Computed values

formula & space group & case & lab value & method & average volume per atom [Å³/atom] \\
\hline
NiCuCo$_{4}$Ru$_{6}$ & P3m1 & periodic 1/1 multilayer & - & MACE-MPA-0 (machine-learned potential) & 12.7 \\
RuFeTaSi & F$\bar{4}$3m & - & - & r2SCAN meta-GGA & 13.5 \\
PdNiRh$_{4}$La$_{2}$B$_{2}$ & I4/mmm & - & - & HISS & 15.1 \\
VZr$_{2}$C & P6$_{3}$/mmc & - & - & r2SCAN+D3(BJ)-ATM & 16.5 \\
CaCu2Ga3 & P6/mmm & - & - & r2SCAN meta-GGA & 16.5 \\
InCuGe$_{2}$As$_{4}$ & I$\bar{4}$ & - & - & r2SCAN meta-GGA & 23.5 \\
CuAgPb$_{2}$S$_{2}$F$_{2}$ & P$\bar{4}$m2 & - & - & HSE06 hybrid DFT & 18.3 \\
AuGe$_{2}$Te$_{2}$ & C2/c & - & - & r2SCAN+rVV10 & 25.7 \\
Cu$_{3}$AsS$_{4}$ & Fmm2 & - & Cu3AsS4 (Pmn21): volume = 18.37 Å³/atom (diffraction) & PET-MAD-S 1.6 (machine-learned potential) & 18.2 \\
CdLiCsS$_{2}$ & P3m1 & - & - & PET-MAD-S 1.6 (machine-learned potential) & 26.1 \\
KPO3 & Pnma & - & volume = 17.11 Å³/atom (diffraction) & r2SCAN meta-GGA & 16.1 \\
MgRh2NiC & P4/mmm & -1.6% biaxial strain in the (110) plane & - & HISS & 11.8 \\